Calculated properties

We ran DFT-HSE06 on the random-alloy phase of Cu2CdSnSe0.417S3.583 in I-42m and found that its theoretical band gap is 1.0 eV.

We ran r2SCAN+rVV10 on C8H9BrOS in P-1 and found that its theoretical band gap is 3.3 eV.

We ran DFT-HSE06 on lithium cobalt oxide (LiCo2O4) in C2/c and found that its theoretical band gap is 2.6 eV.

When rhombohedral perovskite LaCuO3 (+1.2% uniaxial strain along [0001]) is calculated with DFT-PBEsol, the theoretical band gap is 0.0 eV.

We ran PBEsol+DMFT on zinc metavanadate (ZnV2O6) in C2 (-1.5% biaxial strain in the (100) plane) and found that its theoretical band gap is 2.7 eV. In the lab, unstrained ZnV2O6 (C2/m) shows a band gap of 2.09 eV (powder, diffuse reflectance).

When HfTaFe4Sn2 in P4/mmm is calculated with DFT-r2SCAN, the theoretical band gap is 0.0 eV.

When intermetallic NpPdBi in F-43m is calculated with r2SCAN+rVV10, the theoretical band gap is 0.0 eV.

We ran r2SCAN+rVV10 on TlCa2BiCl8 in P2/m and found that its theoretical band gap is 3.0 eV.

We ran DFT-HSE06 on ordered In0.75Ga0.25N in R-3m (at 5 GPa) and found that its theoretical band gap is 1.7 eV.

When the (100) surface of BaSr2Ga2Si2 in Immm (10.4 Å film) is calculated with DFT-HSE06, the theoretical band gap is 0.0 eV.

When In7As4Sb3 in R3 is calculated with DFT-HSE06, the theoretical band gap is 0.3 eV.

When Co6GaAl5 in Cmmm (+0.5% biaxial strain in the (001) plane) is calculated with HISS, the theoretical band gap is 0.0 eV.

We ran PBEsol+DMFT on ordered Hf0.5Ti0.5Ag in P2_1/m (2 + 2 superlattice) and found that its theoretical band gap is 0.0 eV.

We ran PBE0+SOC on LuScS2F2 in Imma and found that its theoretical band gap is 2.5 eV.

When CdPbHg4Se2Te4 in C2 is calculated with DD-RSH-CAM, the theoretical band gap is 1.8 eV.

When LiGeBr3 in R3c is calculated with DFT-HSE06, the theoretical band gap is 3.5 eV.

When intermetallic TiPt4Al in Cmmm (+3% biaxial strain in the (001) plane, other dimensions held) is calculated with DFT-HSE06, the theoretical band gap is 0.0 eV.

When Cu2CdSiTeSe3 in Cm is calculated with DFT-r2SCAN, the theoretical band gap is 0.7 eV.

When calcium hafnium nitride (CaHf4N6) in Cmcm is calculated with DFT-HSE06, the theoretical band gap is 1.5 eV.

We ran r2SCAN+D3(BJ) on the Al2SiSe (110) surface in I-42d (8.0 Å film) and found that its theoretical band gap is 1.1 eV.

When K5SnBi3 in P21/c is calculated with DFT-HSE06, the theoretical band gap is 0.5 eV.

When intermetallic MgLaCu2 in P6_3/mmc is calculated with AM05, the theoretical band gap is 0.0 eV.

We ran DFT-HSE06 on CoGeF6 in R-3 and found that its theoretical band gap is 5.2 eV.

When NaCu2O2 in Pnma is calculated with DFT-r2SCAN, the theoretical band gap is 1.0 eV. In experiments on it, the optical gap is 2.25 eV (for light polarised along the Cu²⁺ chains, between 7 and 300 K, by spectroscopic ellipsometry, on a single crystal).

We ran DFT-HSE06 on intermetallic Sc6CuAuIn4 in I4/mmm (-3% biaxial strain in the (001) plane) and found that its theoretical band gap is 0.0 eV.

We ran G0W0 with spin-orbit coupling on BaH(OH) in P4/nmm and found that its theoretical band gap is 5.0 eV.

We ran DFT-HSE06 on Nd4Al2O9 in P21/c (remark: 4f levels left out) and found that its theoretical band gap is 5.6 eV.

When ScSbNi2O6 in R3 (-1.5% biaxial strain in the (11-20) plane, other dimensions held) is calculated with evGW0@r2SCAN (remark: not the ground state; doubtful: the step to a band edge, which was taken from another method's bands, may not hold here), the theoretical band gap is 4.4 eV.

When zinc metastannate (ZnSnO3) in Pnma is calculated with TASK, the theoretical band gap is 2.9 eV. As measured, ZnSnO3 (phase not stated) has a band gap of 3.5 eV (1e+20 carriers per cm³).

We ran DFT-HSE06 on sodium lithium zirconium selenide (NaLi3Zr2Se6) in C2 and found that its theoretical band gap is 1.8 eV.

We ran DFT-HSE06 on Mg2Cd2Sn2Se5S in Cm and found that its theoretical band gap is 0.7 eV.

When radium nickel neptunium oxide (Ra2NiNpO6) in Fm-3m is calculated with DFT-HSE06, the theoretical band gap is 3.4 eV.